First-principles data

r²SCAN gives BaIrO6Rh (P312) (at 300 K) a lattice thermal conductivity of 4.3 W/(m K), an isotopically pure lattice thermal conductivity of 4.3 W/(m K), a lattice thermal conductivity in 100 nm grains of 3.5 W/(m K), a lattice thermal diffusivity of 2.0 mm²/s, an isochoric heat capacity of 2.14 MJ/(m³ K) and a heat capacity weighted anharmonic linewidth percent of frequency of 1.7.

Experiment gives Nb2O11SrV2 (Cm) a band gap of 2.01 eV (powder, UV-vis diffuse reflectance). GW (G0W0 from r2SCAN) predicts that Nb2O11SrV2 (Cm) has a calculated least direct gap of 4.01 eV, a quasiparticle weight at valence top of 0.73, a quasiparticle weight at conduction bottom of 0.77, a calculated band gap with spin-orbit coupling of 4.00 eV and a calculated least direct gap with spin-orbit coupling of 4.00 eV.

r²SCAN gives KNaUCl6 (Cm) (remark: doubtful) a mean electron mass of 8.22 m_e.

r²SCAN gives Fe3Mo2Si (P6_3/mmc) a field gradient Vzz (Si) of -2.33 ×10²¹ V/m² and a field gradient's asymmetry (Si) of 0.00.

r²SCAN predicts that Ir2MnRh (P4/mmm) (remark: metallic, and in good metals electrons carry most of the heat) has a bulk over shear modulus of 1.81, a longitudinal sound speed of 5.32 km/s, a transverse sound speed of 3.00 km/s, a mean sound speed of 3.34 km/s, a Debye temperature of 414 K and a minimum lattice thermal conductivity of 1.1 W/(m K).

r2SCAN+rVV10 predicts that C8H18BBr2NO2 (P-1) has an electron mass (at 12° from [011]) of 4.7 m_e, an electron mass (at 16° from a) of 30 m_e and an electron mass (at 13° from [11−1]) of 42 m_e.

Experiment gives unstrained NiB (Cmcm) a volume of 8.02 Å³/atom (diffraction). HSE06 gives NiB (Cmcm) (-3% uniaxial strain along [010]) a volume of 7.7 Å³/atom.

r²SCAN predicts that the (100) surface of Au4IrZn5 (P4/mmm) (terminated by IrAu3 (out of IrAu4), with 5 Zn beneath and, on the other side, terminated by Au (out of IrAu4), with 5 Zn beneath) has a mean surface energy of 1.37 J/m² and a mean tensile surface stress averaged over directions of 1.7 N/m.

r2SCAN+D3(BJ) gives C10H6Ga2F4N4 (C2/m) a mean electron mass of 3.20 m_e.

r²SCAN gives PRhV (Pnma) (remark: The state that began with all its spins parallel has moments of quite other sizes, and lies 86 meV per spin above this order in r2SCAN, which is far less than in the model. So its spins don't follow the model, and none of these values can be relied on) a Neel temperature of 606 K, a mean field temperature of 852 K, a Curie Weiss temperature of -708 K, a magnon bandwidth of 267 meV and a fastest magnon speed of 80 km/s.

a learned potential, on a structure that the potential relaxed and DFT didn't gives BiTa4Te2 (Cmcm) a volume by a learned potential, on a structure that it relaxed and DFT didn't of 24.46 Å³ per atom, a formation energy by a learned potential, on a structure that it relaxed and DFT didn't of -0.180 eV per atom and an energy above rivals by a learned potential, on a structure that it relaxed and DFT didn't of 64 meV per atom.

r²SCAN gives Sc6IrO12 (R-3) an electrons per atom (filled shells, Sc 3d) of 1.2, a band centre from the valence band top (filled shells, Sc 3d) of -2.93 eV, an electrons per atom (filled shells, Ir 5d) of 6.0, a band centre from the valence band top (filled shells, Ir 5d) of -4.97 eV, an electrons per atom (filled shells, O 2p) of 4.9 and a band centre from the valence band top (filled shells, O 2p) of -2.56 eV.